Simulation summary

Task: estimate the r2SCAN result for B20 iron germanide in P213, cubic.
Answer: bulk modulus 106 GPa
Experiment gives it a bulk modulus of 135 GPa (cubic B20, 230 K, high-pressure synchrotron powder diffraction).

Q: What does LDA give for monoclinic SnTi2ZrS8 in C2/m, monoclinic (+3% shear, axes [010] and [001])?
A: The theoretical energy band gap is 0.00 eV.

Q: What does r2SCAN+rVV10 give for cubic Cd3CaRb4Br12 in Im-3m, cubic?
A: The E_hull is 49 meV per atom, the E_coh is 2.97 eV atom⁻¹ and the ρ is 4.18 g/cc.

Task: estimate the r2SCAN result for Fe2PdP in Cmcm.
Answer: density of states at the Fermi level 0.34 per eV per atom

Q: What does r2SCAN give for orthorhombic MoPuB4 in Pbam, orthorhombic?
A: The Pu 6d partial density of states at the Fermi level per eV per Pu atom is 0.11, the Pu 5f partial density of states at the Fermi level per eV per Pu atom is 1.93, the Mo 4d partial density of states at the Fermi level per eV per Mo atom is 0.29 and the B 2p partial density of states at the Fermi level per eV per B atom is 0.049.

Task: estimate the HSE06 result for cubic KAt (potassium astatide) in F-43m, cubic.
Answer: formation enthalpy -1.64 eV atom⁻¹

Task: estimate the MN12-SX result for TaNbI6Br2 in C2 (-0.75% uniaxial strain along [010]).
Answer: theoretical energy band gap 0.97 eV

Q: What does r2SCAN+D3(BJ) give for monoclinic LiNa2N9 in C2/m, monoclinic?
A: The average electronic part of the relative permittivity is 2.480 and the orientationally averaged refractive index in the long-wavelength limit is 1.575.

Q: What does r2SCAN give for monoclinic ordered Sc0.75Al0.25N in C2/m, monoclinic (-0.75% biaxial strain parallel to (001))?
A: The theoretical energy band gap is 0.68 eV.

Task: estimate the r2SCAN result for hexagonal Zn3Mg6Ca2 in P-62m, hexagonal.
Answer: reflectance at a wavelength of 450 nm 67 %, reflectance at a wavelength of 550 nm 75 %, reflectance at a wavelength of 633 nm 85 % and reflectance at a wavelength of 650 nm 86 %

Task: estimate the DD-RSH-CAM with spin-orbit coupling result for monoclinic Ga8O18B4 in Cm, monoclinic.
Answer: offset of the lowest direct gap above the band gap calculated with DD-RSH-CAM 0.02 eV

Q: What does SOGGA give for the (010) monoclinic CdCu2SiSe3Te surface in Cm, monoclinic (8.2 Å thick film)?
A: The specific surface energy is 0.48 J/m².